rock-salt NaBr (Fm-3m): calculated and measured properties

Entropy at 300 K: calculated: DFT (PBEsol) 86.3 J/(K mol NaBr); DFT (LDA) 82.36 J/(K mol NaBr); PET-OMAD-S (machine-learned potential) 86.74 J/(K mol NaBr); DFT (PBE) 89.1 J/(K mol NaBr) | measured: 87 J/(mol K) (standard entropy, cubic, 298 K); 86.82 J/(mol K) (standard entropy, B1, 298 K); 86.8 J/(mol K) (standard entropy, 298 K)
C11: calculated: HSE06+D3 57.6 GPa; hybrid DFT (HSE06) 40.9 GPa; DFT (LDA) 57.67 GPa; BLYP 32.1 GPa; r2SCAN+D3 54 GPa; OFR2 53.3 GPa; vdW-DF2 42.9 GPa; SevenNet-l3i5 (machine-learned potential) 35.27 GPa; DFT (PBEsol) 45.95 GPa; TPSS 37.74 GPa; vdW-DF-cx 46 GPa; DFT (PBE) 38.52 GPa; DFT (r2SCAN) 48.1 GPa; PBE0 41.4 GPa | measured: 48 GPa (4.2 K); 38.7 GPa (rock-salt, single crystal, 293 K)
Electronic dielectric constant: calculated: PBE0 2.69; HSEsol 2.76; BLYP 2.74; hybrid DFT (HSE06) 2.69; HSE06+D3 2.78; r2SCAN+rVV10 with independent particles and r2SCAN+rVV10's gap, on the r2SCAN+rVV10 structure 2.96; PBE+D3 2.876; DFT (LDA) 3.06; DFT (r2SCAN) 2.72; r2SCAN, on the r2SCAN+rVV10 structure 2.75; r2SCAN+rVV10 with independent particles and G0W0's gap, on the r2SCAN+rVV10 structure 2.58; B3LYP 2.65; DFT (PBE) 2.834; r2SCAN+D3 2.75 | measured: 2.6 (rocksalt, long-wavelength electronic)
Melting point: calculated: DFT (r2SCAN) 974.6 K | measured: 742 °C, or 1015 K; 747 °C, or 1020 K (NaCl type); 1028 K; 1013 K (NaCl type)
Cohesive energy: calculated: DFT (PBE) 2.81 eV/atom; diffusion Monte Carlo, on the r2SCAN+rVV10 structure 3.09 eV/atom; AFQMC, on the r2SCAN+rVV10 structure 3.1 eV/atom; AFQMC 3.104 eV/atom; DFT (r2SCAN) 3.01 eV/atom; RPA, on the r2SCAN+rVV10 structure 2.97 eV/atom; r2SCAN+rVV10 3.11 eV/atom | measured: 138.6 kcal/mol, or 3.005 eV per atom
Bulk modulus: calculated: HSE06+D3 25.4 GPa; PBEsol+D3(BJ) 27.05 GPa; DFT (r2SCAN) 22.56 GPa; RPA, on the r2SCAN+rVV10 structure 23.6 GPa; DFT (PBEsol) 21.69 GPa; PET-OMAD, Reuss's bound at 300 K, on a structure that the potential relaxed and DFT didn't 17.6 GPa; hybrid DFT (HSE06) 20.4 GPa; PBE0 20.5 GPa; PET-OMat, Reuss's bound at 300 K, on a structure that the potential relaxed and DFT didn't 13.9 GPa; DFT (PBE) 19.42 GPa; rev-vdW-DF2 21.7 GPa; BLYP 17.5 GPa; DFT (LDA) 26.6 GPa; B3LYP 19.3 GPa | measured: 22.6 GPa (4.2 K); 20.7 GPa (adiabatic)
Transverse speed of sound: calculated: DFT (PBEsol) 1.929 km/s; LAK 2.15 km/s; AM05 1.87 km/s; BEEF-vdW 1.98 km/s; r2SCAN+D4 2.07 km/s; DFT (PBE) 1.905 km/s; revPBE 1.832 km/s; DFT (r2SCAN) 2.054 km/s; PET-OMat-S (machine-learned potential) 1.933 km/s; MS2 2.04 km/s; PET-MAD-S 1.6 (machine-learned potential) 2.051 km/s; DFT (LDA) 2.009 km/s; TPSS 1.891 km/s; OFR2 2.06 km/s | measured: 1.912 km/s (rock salt, 300 K, Hill average of single-crystal elastic constants, ultrasonic pulse); 1.885 km/s (298 K); 1.928 km/s (rock salt, 298 K, Hill average of single-crystal elastic constants, ultrasonic pulse)
C12: calculated: vdW-DF-cx 7.25 GPa; vdW-DF2 10.6 GPa; DFT (PBE) 9.89 GPa; PBE0 10 GPa; PET-MAD-S 1.6 (machine-learned potential) 9.82 GPa; DFT (LDA) 11.05 GPa; hybrid DFT (HSE06) 10.1 GPa; revPBE 9.02 GPa; DFT (r2SCAN) 9.67 GPa; DFT (PBEsol) 9.51 GPa; PET-OMAD-S (machine-learned potential) 8.74 GPa; MACE-MPA-0 (machine-learned potential) 9.15 GPa; r2SCAN+rVV10 9.7 GPa; rVV10 10.6 GPa | measured: 9.7 GPa (rock-salt, single crystal, 293 K); 10.01 GPa (300 K); 10.13 GPa (single crystal, 298 K)
Shear modulus: calculated: AM05 11 GPa; PBE0 12.2 GPa; DFT (PBE) 11.27 GPa; PET-OMAD-S (machine-learned potential) 12.31 GPa; DFT (r2SCAN) 13.66 GPa; vdW-DF-cx 12.12 GPa; DFT (LDA) 14.23 GPa; revTPSS 12.1 GPa; DFT (PBEsol) 12.2 GPa; hybrid DFT (HSE06) 12.1 GPa; r2SCAN+D4 14 GPa; HSEsol 12.8 GPa; PET-OMat-S (machine-learned potential) 11.6 GPa; SCAN 14.9 GPa | measured: 11.6 GPa
Heat capacity at 300 K: calculated: DFT (PBEsol) 51.46 J/(K mol NaBr); DFT (LDA) 50.78 J/(K mol NaBr); DFT (PBE) 52.18 J/(K mol NaBr); PET-OMAD-S (machine-learned potential) 51.56 J/(K mol NaBr) | measured: 51.38 J/(mol K) (heat capacity, 298 K)